Simulation summary

fluorite-type erbium dihydride by DFT-r2SCAN → density of electronic states at εF 0.20 per eV per atom
europium(II) tungstate (space group I41/a) by HSE06+D3 (remark: D3 may have made this false) → spin moment per Eu atom 6.79 μB, spin moment per W atom 0.01 μB
Mg2CdSe3 (space group Cc), Se self-interstitial (Se_i) by r2SCAN+rVV10 with HSE06 band edges → FWHM at room temperature of the luminescence from electron capture by a centre of charge +1 0.34 eV
germanium dibromide (space group P21/m), carriers: electrons by PBEsol, with HSE06's band energies → μe (best axis, full e–ph matrix elements) 160 cm2/V·s, μ(m*_DOS/m0)^(3/2) for electrons 28 cm2/V·s, τm (electrons) 12 fs, n-type Seebeck coefficient magnitude predicted by that model for 10¹⁸ carriers/cm³ 400 μV/K, share of electron resistivity from LA and TA phonon scattering (nearest 5%) 10 %, HSE06 electron DOS effective mass 0.50 mₑ
Mg6Cu2Ag (space group Immm) by DFT-r2SCAN → density of electronic states at εF 0.28 per eV per atom
Zr2CO (space group R-3m), uniaxial strain ε = -0.5% along [0001] by DFT-r2SCAN → electronic density of states near the Fermi level (within about 0.2 eV) 0.279 states/eV per atom, average band velocity magnitude at EF 6.884 10⁵ m/s, unscreened plasma energy averaged over polarisation directions 5.845 eV, Drude plasma frequency for light polarized in the basal plane 6.699 eV, c-axis unscreened plasma energy 3.570 eV, direction-averaged ρλ 12.41 10⁻¹⁶ Ω m²
Pd2PtIn3 (space group P-3m1) by DFT-HSE06 → bulk modulus 137 GPa
Sr3AlSb3 (space group Cmce), Co substitutional on Al (Co_Al) by r2SCAN+rVV10 with HSE06 band edges → zero-phonon line for electron capture in charge state 0 0.64 eV, dFC (electron capture, initial charge state 0) 0.18 eV, mean phonon energy ħω for electron capture at q = 0 18 meV, lower-bound estimate of the Huang–Rhys parameter S for electron trapping in charge state 0 10.1, classical energy barrier to non-radiative electron capture by the defect in charge state 0 0.30 eV, PL band maximum ħω_max for radiative capture of a CBM electron in charge state 0 0.46 eV
europium(III) fluoride (space group Pnma) by DFT (LDA) → lattice constant a 6.517 angstrom, unit cell dimension b 6.900 angstrom, lattice parameter c 4.278 angstrom [experimental value: a = 6.623, b = 7.018, c = 4.396 Å (293 K, X-ray diffraction, on the paper's own axes)]
hexagonal iron germanide, uniaxial strain ε = -3.6% along [1-100] by PET-OMat-S (machine-learned potential) → frequency of the lowest Γ-point optical mode (negative values denote imaginary frequencies) 139.2 cm-1
Sr2SiSe4 (space group Ama2) by r2SCAN+rVV10 and r2SCAN → electron Fröhlich coupling constant 1.95, conduction-band polaron binding energy 41 meV, electron-polaron mass m_pol 0.74 mₑ, Fröhlich electron-phonon coupling parameter for holes 3.06, stabilisation energy of the hole polaron 66 meV, polaronic hole mass 2.5 mₑ
Sr2CO4 (space group Pnma) by DFT-r2SCAN → EST(h⁺) 0.81 eV, energy of the self-trapped hole level above the valence band maximum 2.24 eV
beta-Ga2O3 (space group C2/m), In on Ga's site next to Li on Ga's site by DFT-HSE06 (remark: the host may rearrange around In_Ga–Li_Ga(+2); shallow levels aren't counted) → q_max (most positive stable charge) 2 e
Sc6In3PN2 (space group C2/m) by DFT-PBEsol → theoretical band gap 0.00 eV
Y2Mg3Ag2 (space group C2/m), (010) surface, ending in Y2Mg3Ag2 over Y2Mg3Ag2 by DFT-r2SCAN → surface energy per unit area 1.09 J m-2
4H-Ag (space group P63/mmc) by DFT-r2SCAN → temperature derivative of thermal pressure in the a direction at room temperature 6.1 MPa/K, b-axis thermal pressure coefficient at room temperature 6.1 MPa/K, thermal pressure slope ∂Pth/∂T along c at room temperature 6.1 MPa/K
Ba8PN3Br4 (space group R-3m) by r2SCAN+rVV10 → number of electrons in occupied 4p states per Br atom 5.7, centroid of the occupied Br 4p PDOS (E_VBM = 0) -4.21 eV
CdGa4Sb4Se (space group Cm) by DFT-HSE06 → theoretical band gap 0.77 eV
trigonal rubidium hexafluorogermanate by r2SCAN shifted to the HSE06 gap → ordinary index no at 589 nm (E ⊥ c) 1.45, refractive index at 589 nm for light polarized along c 1.44 [experimental value: Rb2GeF6 (phase not stated): refractive index 1.3898 (at 589 nm, least principal value)]
LaY2NpO8 (space group P2/m) by DFT-r2SCAN → number of electrons in occupied 5d states per La atom 1.1, centroid of the occupied La 5d PDOS (E_VBM = 0) -2.71 eV, number of electrons in occupied 4f states per La atom 0.3, centroid of the occupied La 4f PDOS (E_VBM = 0) -1.46 eV, number of electrons in occupied 4d states per Y atom 1.1, centroid of the occupied Y 4d PDOS (E_VBM = 0) -2.96 eV
γ-Bi2MoO6, neutral Bi vacancy (V_Bi), Wyckoff position 4a at (0.03, 0.08, 0.01), Bi-rich limit by DFT-r2SCAN → ΔEf 6.36 eV
NaMn3O6 (010) (space group C2/m), slab thickness = 16.9 Å by DFT-r2SCAN → mean distance to the closest neighbouring atom 1.936 angstrom, distance between the top and bottom atomic planes of the slab 15.51 angstrom, closest atom–atom distance 1.824 angstrom
AuVCl6 (space group P-1) by r2SCAN+U+rVV10 → volumetric mass density 3.52 g/cm^3, energy above the convex hull of competing phases 56 meV per atom
BaGaSnH (space group P3m1) by HSE06 + spin-orbit coupling → intrinsic Saa(600 K) -2 μV/K, intrinsic Saa(900 K) -62 μV/K, intrinsic Scc(600 K) -217 μV/K, intrinsic Scc(900 K) -234 μV/K
TlAuCl4 (space group C2/c) by r2SCAN+rVV10 → elastic tensor component C44 13.2 GPa, elastic tensor component C55 5.0 GPa, elastic tensor component C66 4.8 GPa, elastic tensor component C15 1.7 GPa, elastic tensor component C25 1.2 GPa, elastic tensor component C35 -1.4 GPa
monoclinic lanthanum tantalate (space group P21/c), Mg substitutional on La (Mg_La), growth conditions giving the lowest defect formation energy by r2SCAN with HSE06 band edges (remark: further charges may be stable) → formation energy (charge +1, Fermi level at VBM) 1.50 eV, formation energy (charge -1, Fermi level at VBM) 3.52 eV
ZnAgIn2Al6 (space group Amm2) by DFT-r2SCAN → ΔEf 0.09 eV atom⁻¹
CuAlGeS4 (space group I-4) by DFT-r2SCAN → n (E ⊥ c) 2.447, nc 2.526
KAcS2 (space group R-3m) by G0W0 from r2SCAN, before the exciton → theoretical G₀W₀ quasiparticle gap (excitonic effects neglected) 4.51 eV
YSi (010)/Na (110) interface by r2SCAN+rVV10 → W_sep 0.72 J m-2, adhesion work (no more than twice the surface energy of the metal) 0.53 J m-2, Young's contact angle 0 degrees, interfacial spacing d 2.85 angstrom
trinickel phosphide (space group Cmcm) by DFT-r2SCAN → elastic tensor component C11 287 GPa, elastic tensor component C12 187 GPa, elastic tensor component C13 169 GPa, elastic tensor component C22 312 GPa, elastic tensor component C23 168 GPa, elastic tensor component C33 332 GPa
CsLaCdTe3 (space group Cmcm) by DFT-HSE06 → theoretical band gap 2.48 eV